compound, symmetry, case, lab value, theory, result
CsCaScBr6, P312, -, -, HSE06, computed least direct gap 4.93 eV; computed band gap with spin-orbit coupling 4.75 eV; computed least direct gap with spin-orbit coupling 4.79 eV
Cs2BaU2O7, I4/mmm, -, -, HSE06, computed least direct gap 3.75 eV
CrP5O15, P21/m, -, -, r²SCAN+U+rVV10, computed least direct gap 0.64 eV
KNaSrCl4, Imma, -, -, r²SCAN+rVV10, computed least direct gap 5.36 eV
BiAl2O5, Pnma, spin polarization neglected, -, r²SCAN+rVV10, computed least direct gap 0.48 eV
CaAl2O4, P21/m, -, CaAl2O4 (P21/c): density = 2.98 g/cm³ (printed as relative density), r²SCANh, computed least direct gap 6.79 eV; density 3.66 g/cm³; energy above competing phases -14 meV/atom
CaP3, C2/m, -, -, HSE06, computed least direct gap 1.27 eV; computed band gap with spin-orbit coupling 0.95 eV
Ag5In2F12, C2/m, -, -, HSE06, computed least direct gap 1.72 eV
Hf3GeO8, I-42m, -, -, HSE06, computed least direct gap 6.57 eV; computed band gap with spin-orbit coupling 6.37 eV
AuGaSe2, Cc, -, -, HSE06, computed least direct gap 2.13 eV; computed band gap with spin-orbit coupling 1.72 eV; computed least direct gap with spin-orbit coupling 2.05 eV
LaCrF7, P21/c, -, -, HSE06, computed least direct gap 3.16 eV
Ag2PbGeS4, Ama2, -, band gap = 1.82 eV (absorption onset), HSE06, computed least direct gap 2.34 eV